Simulation summary

At the r2SCAN meta-GGA level, AlGeNa4 (space group Amm2) shows a theoretical band gap of 0.0 eV.

At the HSE06@PBE level, MgO3Zn2 (space group Cm) ((010) biaxial strain, ε = +1%) shows a theoretical band gap of 3.1 eV. As measured, MgO3Zn2 (alloy, P63mc) has a band gap of 3.99 eV (film, optical transmission).

At the DFT (PBEsol) level, indium nitride ([0001]–[1-100] shear strain: +2.4%) shows a theoretical band gap of 0.0 eV. As measured, unstrained InN (P63mc) has a band gap of 0.7 eV (approximate).

According to r2SCAN+rVV10, KBeB3C2 (space group P212121) has a theoretical band gap of 1.0 eV.

At the HSE06 hybrid DFT level, antifluorite sodium oxide shows a theoretical band gap of 3.4 eV.

At the DD-r2SCANH with spin-orbit coupling level, O6Pa2Sr (space group Cmmm) shows a theoretical band gap of 4.3 eV.

According to r2SCAN+rVV10, lithium metavanadate (space group Pnma) has a theoretical band gap of 3.3 eV. In the lab, LiVO3 (C2/c) shows a band gap of 3.1 eV (powder, 295 K, diffuse reflectance).

At the r2SCAN meta-GGA level, RbKLa2Ti4O12 (space group Amm2) shows a theoretical band gap of 2.4 eV.

According to HSE06+D3, AlGeSe (space group R-3m) has a theoretical band gap of 1.3 eV.

At the DFT (PBEsol) level, TaCo3 (space group Pm-3m) (on the lattice of TaIr3) shows a theoretical band gap of 0.0 eV.

According to r2SCAN meta-GGA, BeCrSi (space group Fdd2) (nonmagnetic calculation) has a theoretical band gap of 0.0 eV.

According to HSE06 hybrid DFT, Cs3AuSn2Sb2 (space group Cmm2) has a theoretical band gap of 1.6 eV.

At the r2SCAN meta-GGA level, potassium magnesium vanadate (space group Cmcm) shows a theoretical band gap of 3.8 eV.

According to r2SCAN+rVV10, AsIMg2 (space group R-3m) has a theoretical band gap of 2.6 eV.

At the HSE06 hybrid DFT level, wurtzite zinc sulfide (space group P6_3mc) (at 16 GPa) shows a theoretical band gap of 4.3 eV. When ZnS (2H, P63mc) at ambient pressure is measured, the band gap is 3.91 eV (2 K, gap at Gamma).

At the DFT (PBE) level, Na2CdZnSb2 (space group P21/m) shows a theoretical band gap of 0.1 eV.

According to r2SCAN meta-GGA, CN2Nb2W (space group P-6m2) has a theoretical band gap of 0.0 eV.

At the HSE06@PBE level, cubic lithium sulfide ((111) biaxial strain, ε = +1.2%) shows a theoretical band gap of 4.3 eV.

According to HSE06 hybrid DFT, AuKSe2 (space group P4/mbm) has a theoretical band gap of 1.7 eV.

At the r2SCAN meta-GGA level, Mn3InCr2O9 (space group P63cm) shows a theoretical band gap of 0.7 eV.

According to HSE06+D3, AsCaIMg (space group R-3m) has a theoretical band gap of 2.5 eV.

At the DFT (PBE) level, Ba3AlS4Cl (space group I4/mcm) shows a theoretical band gap of 3.0 eV.

According to HSE06 hybrid DFT, CsGaSiO4 (space group Pna21) has a theoretical band gap of 5.9 eV.

According to r2SCAN meta-GGA, Ba2CrO6Ru (space group R-3m) has a theoretical band gap of 0.8 eV.